In experiments on NiWO4 (P2/c), the ordered moment is 2.25 μB (single crystal, for Ni, single-crystal neutron diffraction).
Task: estimate the vdW-DF-cx result for wolframite NiWO4.
Answer: m_spin(Ni) 1.45 μ_B

Q: What does B3LYP give for anosovite-type Ta3N5 (remark: the highest polar mode's)?
A: The long-wavelength transverse optical (TO) phonon frequency is 848 cm⁻¹.

Task: estimate the r2SCAN result for the (110) face of CaTiO3 in Cmcm, orthorhombic (2 O termination above O and, on the other side, 2 O termination above O and Ca).
Answer: average surface energy of the two slab faces 1.12 J/m^2 and mean direction-averaged surface stress (tensile positive) 1.3 N/m

Q: What does r2SCAN give for FeRh2Ir2 in Immm?
A: The product of resistivity and electron mean free path along the least favourable axis is 12.8 ×10⁻¹⁶ Ω m².